DFT results

Formula & Space group & System & Theory & Remark & Result & experiment \\
\hline
MnFeGe & P-3m1 & at 300 K & r²SCAN & metallic, and in good metals electrons carry most of the heat; the lattice part leaves out scattering by electrons, so may be too high & lattice thermal conductivity (a) 4.2 W/(m K); lattice thermal conductivity (b) 4.2 W/(m K); lattice thermal conductivity (c) 2.7 W/(m K) & - \\
V$_3$AsTe$_3$ & P6$_3$/m & at 300 K & r²SCAN & - & lattice thermal conductivity 4.0 W/(m K); isotopically pure lattice thermal conductivity 4.1 W/(m K); lattice thermal conductivity in 100 nm grains 2.3 W/(m K); lattice thermal diffusivity 2.5 mm²/s; isochoric heat capacity 1.60 MJ/(m³ K); heat capacity weighted anharmonic linewidth percent of frequency 1.1 & - \\
Zr$_3$O$_3$N$_2$ & Cm & at 300 K & r²SCAN & - & lattice thermal conductivity 11 W/(m K); isotopically pure lattice thermal conductivity 11 W/(m K); lattice thermal conductivity in 100 nm grains 6.2 W/(m K); lattice thermal diffusivity 5.0 mm²/s; isochoric heat capacity 2.18 MJ/(m³ K); heat capacity weighted anharmonic linewidth percent of frequency 1.9 & - \\
Mg$_2$MnNb$_2$O$_8$ & C2/c & at 300 K & r2SCAN+U & - & lattice thermal conductivity (a) 4.1 W/(m K); lattice thermal conductivity (b) 4.3 W/(m K); lattice thermal conductivity (c) 6.1 W/(m K) & - \\
BiRhTiO$_6$ & P312 & at 600 K & r²SCAN & metallic, and in good metals electrons carry most of the heat; the lattice part leaves out scattering by electrons, so may be too high & lattice thermal conductivity 2.7 W/(m K); isotopically pure lattice thermal conductivity 2.7 W/(m K); lattice thermal conductivity in 100 nm grains 2.2 W/(m K); lattice thermal diffusivity 0.81 mm²/s; isochoric heat capacity 3.29 MJ/(m³ K); heat capacity weighted anharmonic linewidth percent of frequency 5.2 & - \\
Mg3ZnO4 & P4/mmm & at 600 K & r²SCAN & - & lattice thermal conductivity (a) 10 W/(m K); lattice thermal conductivity (b) 10 W/(m K); lattice thermal conductivity (c) 7.4 W/(m K) & - \\
SrYO(BO$_3$) & Pnma & at 300 K & r²SCAN & - & lattice thermal conductivity (a) 3.0 W/(m K); lattice thermal conductivity (b) 4.9 W/(m K); lattice thermal conductivity (c) 3.0 W/(m K) & - \\
In$_2$Te$_5$ & I4/m & at 300 K & r2SCAN+rVV10 & - & lattice thermal conductivity (a) 2.2 W/(m K); lattice thermal conductivity (b) 2.2 W/(m K); lattice thermal conductivity (c) 3.1 W/(m K) & In2Te5 (C2/c): thermal conductivity 0.916 W/(m K) (in the basal plane, 300 K, less the electrons' part, PPMS two-probe thermal transport), thermal conductivity 0.411 W/(m K) (along c, 300 K, less the electrons' part, PPMS two-probe thermal transport) \\
Hf$_2$FeNiBi$_2$ & I$\bar{4}$2d & at 300 K & r²SCAN & - & lattice thermal conductivity 16 W/(m K); isotopically pure lattice thermal conductivity 16 W/(m K); lattice thermal conductivity in 100 nm grains 9.5 W/(m K); lattice thermal diffusivity 7.9 mm²/s; isochoric heat capacity 2.01 MJ/(m³ K); heat capacity weighted anharmonic linewidth percent of frequency 0.69 & - \\
yavapaiite-type BaGe(PO$_4$)$_2$ & - & at 300 K & r²SCAN & - & lattice thermal conductivity 3.5 W/(m K); isotopically pure lattice thermal conductivity 3.5 W/(m K); lattice thermal conductivity in 100 nm grains 2.8 W/(m K); lattice thermal diffusivity 1.7 mm²/s; isochoric heat capacity 2.07 MJ/(m³ K); heat capacity weighted anharmonic linewidth percent of frequency 2.3 & - \\
GaTaO$_4$ & Pna2$_1$ & at 600 K & r²SCAN & - & lattice thermal conductivity (a) 2.0 W/(m K); lattice thermal conductivity (b) 2.8 W/(m K); lattice thermal conductivity (c) 2.9 W/(m K) & - \\
GaRuSbO$_6$ & P4$_2$nm & at 300 K & r²SCAN & - & lattice thermal conductivity (a) 26 W/(m K); lattice thermal conductivity (b) 26 W/(m K); lattice thermal conductivity (c) 35 W/(m K) & - \\